triclinic C20H24N8O6S6 (No. 2)
functional: r²SCAN+rVV10
hole effective mass at 6° from the a* axis: 1.1 m_0
effective mass of holes at 2° to the b-axis: 2.4 m_0

Rb2US2Cl4 (C2/m)
functional: r²SCAN+rVV10
formation energy relative to the convex hull: 114 meV/atom
crystal binding energy relative to isolated atoms: 3.98 eV atom⁻¹
calculated density: 3.95 g/cm^3
energy of formation including the spin-orbit interaction: -1.876 eV atom⁻¹

tetragonal cesium indium hydride Cs2InH5 (No. 123)
functional: r²SCAN+rVV10
formation energy from the elements: -0.19 eV atom⁻¹

NaCuO (I4/mmm)
functional: r²SCAN+U+rVV10
magnetic moment per atom: 0.00 μB/atom

tetragonal Ba5Sr4 intermetallic (No. 139)
functional: r2SCAN
net magnetization: 0.006 T
spin polarization at the Fermi level: 29 %

tetragonal Sr2ZnGa7 intermetallic (No. 115)
functional: r2SCAN
interband imaginary permittivity ε″ at 3 eV: 21
interband imaginary permittivity ε″ at 5 eV: 5.3

FeRh4ZnPb2 (P4/mmm)
functional: PBEsol
elastic stiffness coefficient c11: 212.6 GPa
elastic stiffness coefficient c12: 152.8 GPa
elastic stiffness coefficient c13: 162.2 GPa
elastic stiffness coefficient c33: 222.6 GPa
elastic stiffness coefficient c44: 64.20 GPa
isotropic Poisson ratio (VRH): 0.376

γ-gallium selenide
functional: r²SCAN+rVV10
bulk modulus B0: 32 GPa
lab value: GaSe (P-6m2): bulk modulus 35.5 GPa (synchrotron X-ray diffraction in a diamond anvil cell)

tetragonal SrAg2In2 intermetallic (No. 139)
functional: r2SCAN
real relative permittivity (n² − k²) at 633 nm: -8.8
imaginary relative permittivity (2nk) at 633 nm: 16

TaRh3 on β-Ga2O3(100)
functional: r²SCAN with HSE06 band edges
remark: this method failed its lab check
Ec − EF at the interface: 0.63 eV
EF − Ev at the interface: 3.56 eV

Nb4Mo3Ge (Im-3m)
functional: r2SCAN
average energy of a set of vacancies: 2.42 eV

MgZn2O3 (P-3m1)
functional: RPA@r²SCAN
energy difference ΔE with respect to the Imm2 phase: 6.61 meV/atom